Simulation summary

## trigonal (NH4)2CrF6 in P-3m1, trigonal
r²SCAN+U+rVV10 shifted to the HSE06 gap results
long-wavelength refractive index: 1.56
electronic contribution to the dielectric constant: 2.45
real refractive index (589 nm): 1.58
static electronic birefringence: 0.004
birefringence at 589 nm: 0.004
νd: 39

## monoclinic Ag2Hg7P8Br6 in C2/m, monoclinic
r²SCAN shifted to the HSE06 gap results
long-wavelength refractive index: 2.80
electronic contribution to the dielectric constant: 7.84
real refractive index (589 nm): 2.97
static electronic birefringence: 0.202
birefringence at 589 nm: 0.307
E_onset (direct absorption, α = 1/μm): 1.79 eV

## K3Cr(PO4)2 in C2/m
r²SCAN+U shifted to the HSE06 gap results
long-wavelength refractive index: 1.66
electronic contribution to the dielectric constant: 2.77
real refractive index (589 nm): 1.68
static electronic birefringence: 0.021
birefringence at 589 nm: 0.024
νd: 52

## monoclinic KMn2Cl6 in C2/m, monoclinic
r²SCAN+U+rVV10 shifted to the HSE06 gap results
long-wavelength refractive index: 2.46
electronic contribution to the dielectric constant: 6.07
real refractive index (589 nm): 1.92
static electronic birefringence: 1.426
birefringence at 589 nm: 0.598
E_onset (direct absorption, α = 1/μm): 0.70 eV

## Ag3BrCl2 in Cc
r²SCAN+rVV10 shifted to the HSE06 gap results
long-wavelength refractive index: 2.12
electronic contribution to the dielectric constant: 4.48
real refractive index (589 nm): 2.21
static electronic birefringence: 0.036
birefringence at 589 nm: 0.029
E_onset (direct absorption, α = 1/μm): 2.67 eV

## rhombohedral Rb4NpPu3S8 in R-3m, rhombohedral
r²SCAN+rVV10 shifted to the HSE06 gap results
long-wavelength refractive index: 2.34
electronic contribution to the dielectric constant: 5.47
real refractive index (589 nm): 2.31
static electronic birefringence: 0.333
birefringence at 589 nm: 0.176
E_onset (direct absorption, α = 1/μm): 1.73 eV

## orthorhombic RbVOF3 in Pbam, orthorhombic
r²SCAN+U shifted to the HSE06 gap results
long-wavelength refractive index: 1.57
electronic contribution to the dielectric constant: 2.48
real refractive index (589 nm): 1.59
static electronic birefringence: 0.157
birefringence at 589 nm: 0.169
νd: 49

## monoclinic Rb3Ca2NpO6 in C2/m, monoclinic
r²SCAN shifted to the HSE06 gap results
long-wavelength refractive index: 1.81
electronic contribution to the dielectric constant: 3.26
real refractive index (589 nm): 1.84
static electronic birefringence: 0.049
birefringence at 589 nm: 0.054
νd: 38

## rhombohedral Li2HgMnCl6 in R3, rhombohedral
r²SCAN+U shifted to the HSE06 gap results
long-wavelength refractive index: 1.89
electronic contribution to the dielectric constant: 3.56
real refractive index (589 nm): 1.94
static electronic birefringence: 0.017
birefringence at 589 nm: 0.016
νd: 21

## orthorhombic RbLu2CuSe3S in Cmcm, orthorhombic
r²SCAN shifted to the HSE06 gap results
long-wavelength refractive index: 2.48
electronic contribution to the dielectric constant: 6.15
real refractive index (589 nm): 2.67
static electronic birefringence: 0.091
birefringence at 589 nm: 0.125
E_onset (direct absorption, α = 1/μm): 2.33 eV

## tetragonal SrGeP2 in I-42d, tetragonal
r²SCAN shifted to the HSE06 gap results
long-wavelength refractive index: 2.99
electronic contribution to the dielectric constant: 8.94
real refractive index (589 nm): 3.43
static electronic birefringence: 0.278
birefringence at 589 nm: 0.262
E_onset (direct absorption, α = 1/μm): 2.34 eV

## monoclinic LaCuTe2 in P21/c, monoclinic
r²SCAN+rVV10 shifted to the HSE06 gap results
long-wavelength refractive index: 3.32
electronic contribution to the dielectric constant: 11.0
real refractive index (589 nm): 4.06
static electronic birefringence: 0.180
birefringence at 589 nm: 0.405
E_onset (direct absorption, α = 1/μm): 1.29 eV

## monoclinic CsK5I6 in C2/m, monoclinic
r²SCAN shifted to the HSE06 gap + spin-orbit coupling results
long-wavelength refractive index: 1.72
electronic contribution to the dielectric constant: 2.96
real refractive index (589 nm): 1.76
static electronic birefringence: 0.000
birefringence at 589 nm: 0.000
νd: 26

## orthorhombic silver tungstate in Pnnm, orthorhombic
r²SCAN shifted to the HSE06 gap results
long-wavelength refractive index: 2.28
electronic contribution to the dielectric constant: 5.21
real refractive index (589 nm): 2.38
static electronic birefringence: 0.134
birefringence at 589 nm: 0.165
νd: 17

## orthorhombic Na3BaAs2 in Immm, orthorhombic
r²SCAN+rVV10 shifted to the HSE06 gap results
long-wavelength refractive index: 2.80
electronic contribution to the dielectric constant: 7.84
real refractive index (589 nm): 3.32
static electronic birefringence: 0.188
birefringence at 589 nm: 0.669
E_onset (direct absorption, α = 1/μm): 1.54 eV

## trigonal ordered Cs1.5Rb0.5TeO4 in P-3m1, trigonal
r²SCAN shifted to the HSE06 gap results
long-wavelength refractive index: 1.66
electronic contribution to the dielectric constant: 2.76
real refractive index (589 nm): 1.69
static electronic birefringence: 0.036
birefringence at 589 nm: 0.039
νd: 40

## triclinic rubidium niobate
r²SCAN shifted to the HSE06 gap results
long-wavelength refractive index: 1.86
electronic contribution to the dielectric constant: 3.47
real refractive index (589 nm): 1.90
static electronic birefringence: 0.051
birefringence at 589 nm: 0.054
νd: 33

## triclinic C12H8CuIN4 in P-1, triclinic
r²SCAN+rVV10 shifted to the HSE06 gap results
long-wavelength refractive index: 1.90
electronic contribution to the dielectric constant: 3.60
real refractive index (589 nm): 2.00
static electronic birefringence: 0.346
birefringence at 589 nm: 0.360
E_onset (direct absorption, α = 1/μm): 2.44 eV

## monoclinic BiAuS2 in Pm, monoclinic
r²SCAN shifted to the HSE06 gap + spin-orbit coupling results
long-wavelength refractive index: 3.47
electronic contribution to the dielectric constant: 12.0
real refractive index (589 nm): 3.94
static electronic birefringence: 0.464
birefringence at 589 nm: 0.646
E_onset (direct absorption, α = 1/μm): 1.14 eV

## orthorhombic CaGdCuTe3 in Cmcm, orthorhombic
r²SCAN+rVV10 shifted to the HSE06 gap results
long-wavelength refractive index: 2.96
electronic contribution to the dielectric constant: 8.79
real refractive index (589 nm): 3.53
static electronic birefringence: 0.048
birefringence at 589 nm: 0.164
E_onset (direct absorption, α = 1/μm): 1.52 eV

## monoclinic Pt(NH3)4Cl2·4NH3 in P21/c, monoclinic
r²SCAN+rVV10 shifted to the HSE06 gap results
long-wavelength refractive index: 1.60
electronic contribution to the dielectric constant: 2.56
real refractive index (589 nm): 1.62
static electronic birefringence: 0.006
birefringence at 589 nm: 0.005
νd: 49

## rhombohedral Ca3LaRhO6 in R-3c, rhombohedral
r²SCAN shifted to the HSE06 gap results
long-wavelength refractive index: 2.10
electronic contribution to the dielectric constant: 4.39
real refractive index (589 nm): 2.15
static electronic birefringence: 0.094
birefringence at 589 nm: 0.100
νd: 28

## monoclinic Sr5N2S2 in C2/m, monoclinic
r²SCAN+rVV10 shifted to the HSE06 gap results
long-wavelength refractive index: 2.24
electronic contribution to the dielectric constant: 5.03
real refractive index (589 nm): 2.56
static electronic birefringence: 0.101
birefringence at 589 nm: 0.222
E_onset (direct absorption, α = 1/μm): 2.10 eV

## triclinic NaSi3BO8 in P-1, triclinic
r²SCAN shifted to the HSE06 gap results
long-wavelength refractive index: 1.55
electronic contribution to the dielectric constant: 2.40
real refractive index (589 nm): 1.56
static electronic birefringence: 0.006
birefringence at 589 nm: 0.006
νd: 91
experimental value: refractive index 1.573 (at 589 nm, greatest principal value, immersion on a universal stage in white light)